Simulation summary

Within HSE, Rb4BiH (Cmcm) is found to have a calculated smallest direct band-gap energy Eg,dir of 1.20 eV, a calculated band gap with SOC of 0.83 eV and a calculated lowest direct energy gap with spin–orbit effects of 0.83 eV.

cubic SmNaCs2Cl6 (Fm-3m, no. 225) was studied in r2SCAN+rVV10 (remark: 4f levels left out), where its calculated smallest direct band-gap energy Eg,dir equals 5.52 eV.

Within HSE, triclinic Al2BaGeS6 (P1, no. 1) is found to have a calculated smallest direct band-gap energy Eg,dir of 4.00 eV and a calculated band gap with SOC of 3.88 eV.

Cs3Ti2Cl9 (P63/mmc) was studied in HSE, where its calculated smallest direct band-gap energy Eg,dir equals 2.73 eV.

tetragonal PdCs3H7 (P4/mbm, no. 127) was studied in HSE, where its calculated smallest direct band-gap energy Eg,dir equals 3.15 eV and its calculated band gap with SOC equals 2.99 eV.

monoclinic Mn4CdLi5Rb5Se10 (Cm, no. 8) was studied in HSE, where its calculated smallest direct band-gap energy Eg,dir equals 2.94 eV.

Within HSE, Rb2MgMnBr6 (R-3m) is found to have a calculated smallest direct band-gap energy Eg,dir of 4.23 eV.

Within HSE, Sm3AlO6 (P21/c) (remark: 4f levels left out) is found to have a calculated smallest direct band-gap energy Eg,dir of 5.98 eV.

triclinic C14H17N5O (P-1, no. 2) was studied in HSE, where its calculated smallest direct band-gap energy Eg,dir equals 3.16 eV and its calculated band gap with SOC equals 3.13 eV.

rhombohedral LuBiB2O6 (R-3, no. 148) was studied in HSE, where its calculated smallest direct band-gap energy Eg,dir equals 5.38 eV.

Within HSE, K3LiNp2S6 (C2/m) is found to have a calculated smallest direct band-gap energy Eg,dir of 2.54 eV.

Within HSE, orthorhombic GaHo3O6 (Cmc21, no. 36) (remark: 4f levels left out) is found to have a calculated smallest direct band-gap energy Eg,dir of 5.47 eV.

orthorhombic PuHF4 (Cmcm, no. 63) was studied in r²SCAN, where its calculated smallest direct band-gap energy Eg,dir equals 0.74 eV and its calculated band gap with SOC equals 0.73 eV.

C18H14O4S3 (P21) was studied in HSE, where its calculated smallest direct band-gap energy Eg,dir equals 3.44 eV and its calculated band gap with SOC equals 3.44 eV.

Within evGW0, zinc-blende ZnTe (structure from r2SCAN with the rVV10 vdW correction) is found to have a calculated smallest direct band-gap energy Eg,dir of 2.78 eV. In experiments on ZnTe (F-43m), the band gap is 2.26 eV (cubic, 300 K).

Within HSE, cubic MgRb2GeBr6 (Fm-3m, no. 225) is found to have a calculated smallest direct band-gap energy Eg,dir of 3.58 eV and a calculated band gap with SOC of 3.09 eV.

triclinic Cu5O4F (P1, no. 1) was studied in r²SCAN, where its calculated smallest direct band-gap energy Eg,dir equals 0.43 eV.

Within HSE, rhombohedral lanthanum iron oxide is found to have a calculated smallest direct band-gap energy Eg,dir of 3.73 eV, a mass density of 6.69 g cm⁻³ and an energy above the convex hull of competing phases of 8 meV atom⁻¹. In the lab, LaFeO3 (perovskite, Pnma) shows a density of 6.631 g/cm³ (from unit-cell volume).

BiAsN (C2/m) was studied in HSE, where its calculated smallest direct band-gap energy Eg,dir equals 0.36 eV, its calculated band gap with SOC equals 0.16 eV and its calculated lowest direct energy gap with spin–orbit effects equals 0.35 eV.

Within r²SCAN, triclinic GaZn3AgS5 (P1, no. 1) is found to have a calculated smallest direct band-gap energy Eg,dir of 2.17 eV.

Within HSE, rhombohedral ReNbBiO6 (R3, no. 146) is found to have a calculated smallest direct band-gap energy Eg,dir of 1.88 eV, a mass density of 7.72 g cm⁻³ and an energy above the convex hull of competing phases of 144 meV atom⁻¹.

Within HSE, triclinic MnBe2RbCl8 (P-1, no. 2) is found to have a calculated smallest direct band-gap energy Eg,dir of 1.21 eV.

rhombohedral Na7O4H (R3m, no. 160) was studied in HSE, where its calculated smallest direct band-gap energy Eg,dir equals 3.14 eV.

rhombohedral thallium bismuth disulfide (R-3m, no. 166) (structure from r2SCAN with the rVV10 vdW correction) was studied in G0W0 from r2SCAN, where its calculated smallest direct band-gap energy Eg,dir equals 0.93 eV. When TlBiS2 (R-3m) is measured, the band gap is 0.4 eV.

Within HSE, C14H14CdN4O4 (Iba2) is found to have a calculated smallest direct band-gap energy Eg,dir of 3.92 eV and a calculated band gap with SOC of 3.90 eV.

Within r²SCAN, ordered inverse spinel dimagnesium titanate is found to have a calculated smallest direct band-gap energy Eg,dir of 3.97 eV.

monoclinic Ru2Sb3As (Pm, no. 6) was studied in HSE, where its calculated smallest direct band-gap energy Eg,dir equals 0.95 eV, its calculated band gap with SOC equals 0.43 eV and its calculated lowest direct energy gap with spin–orbit effects equals 0.90 eV.

PrAlO3 (R-3c) was studied in BEEF-vdW (remark: 4f levels left out), where its calculated smallest direct band-gap energy Eg,dir equals 4.24 eV.

Within HSE, orthorhombic In5Zn8Mg7N5S15 (Pmc21, no. 26) is found to have a calculated smallest direct band-gap energy Eg,dir of 1.41 eV and a calculated band gap with SOC of 1.39 eV.

triclinic CdAg2SiTe3Se (P1, no. 1) was studied in HSE, where its calculated smallest direct band-gap energy Eg,dir equals 1.49 eV.

C6H4Br2 (P21/c) was studied in HSE, where its calculated smallest direct band-gap energy Eg,dir equals 4.93 eV and its calculated band gap with SOC equals 4.76 eV.

Within GW (G0W0 from r2SCAN), rhombohedral tricalcium tungstate (R-3, no. 148) is found to have a calculated smallest direct band-gap energy Eg,dir of 5.58 eV, a quasiparticle residue at the top of the valence band of 0.75, a CBM quasiparticle weight Z of 0.80, a calculated band gap with SOC of 5.50 eV and a calculated lowest direct energy gap with spin–orbit effects of 5.50 eV. Experiment gives Ca3WO6 (P21/c) a band gap of 3.6 eV (powder, diffuse reflectance).